Computed values

Task: estimate the optPBE-vdW result for La3Te4 (R-3m).
Answer: volume 38.9 Å^3/atom
In the lab, La3Te4 (I-43d) shows a volume of 31.79 Å³/atom (diffraction).

Q: What does r²SCAN give for AuMnS2 (R-3m) (remark: doubtful: it relaxed to a cell whose proportions differ from the given one's by over 8%)?
A: The lowest optical phonon frequency at Γ (imaginary shown as negative) is 84.44 1/cm.